DFT results

Cu₂IrRe₂RhS₈ (I-4, no. 82) by HSE06 → magnetization M 0.00 μB per atom
NiSi₃Sr (I4mm, no. 107) by PBEsol → magnetization M 0.00 μB per atom
LiSe (C2/m, no. 12) by r2SCAN+D4 → magnetization M 0.00 μB per atom
AmF₈Na₃ (I4/mmm, no. 139) by r²SCAN → magnetization M 0.33 μB per atom
EuYbPd2Pb4 (Amm2) by r²SCAN → magnetization M 0.00 μB per atom
SbTeU (P4/nmm, no. 129) by rVV10+SOC → magnetization M 0.74 μB per atom [expt.: saturation moment per atom = 0.6433 μB (2 K, vibrating-sample magnetometry)]
Ta18HgGe11 (C2) by r²SCAN → magnetization M 0.00 μB per atom
C10H24Cu2N4O8 (P-1), at 1 GPa by PBEsol+U+SOC (remark: not the ground state) → magnetization M 0.04 μB per atom
La3CI5 (P-1) by r2SCAN+rVV10 → magnetization M 0.00 μB per atom
KTi2Cl7 (P21/m) by r2SCAN+U+rVV10 → magnetization M 0.00 μB per atom
Fe₃Pd₂ (P4/mmm, no. 123) by r²SCAN → magnetization M 1.96 μB per atom
BiBr₄Cu (P4₁22, no. 91) by r²SCAN → magnetization M 0.00 μB per atom
CoRu₇W₂ (P3m1, no. 156) by HSE06 (remark: doubtful: the cells may be in different spin or electronic states, so their differences needn't come from the stated change) → magnetization M 0.14 μB per atom
Co2Pt (Cmcm) by r²SCAN → magnetization M 1.40 μB per atom
AuCo₂Hf₃ (P4/mmm, no. 123) by r²SCAN → magnetization M 0.00 μB per atom
molybdenum oxide dibromide (MoOBr₂) (C2/m, no. 12) by r2SCAN+U+rVV10 → magnetization M 0.00 μB per atom
Ac₂S₆Tl₂U (C2/m, no. 12) by r2SCAN+rVV10 → magnetization M 0.00 μB per atom
GaGe2Bi (I-42d) by r2SCAN+rVV10 → magnetization M 0.00 μB per atom
AsCuMnO₆ (P-31c, no. 163) by r2SCAN+U → magnetization M 0.11 μB per atom
Bi₂Eu₃ (P-3m1, no. 164) by TASK → magnetization M 4.20 μB per atom
Cs₂O₈P₂Pu (P-3m1, no. 164) by r2SCAN+U → magnetization M 0.00 μB per atom
Fe₅Ga₃ (Cmmm, no. 65) by r²SCAN → magnetization M 1.41 μB per atom
4H-BaRhO3 (P63/mmc) by r²SCAN → magnetization M 0.20 μB per atom
Ag₃IrPt₄ (P3m1, no. 156) by r²SCAN → magnetization M 0.14 μB per atom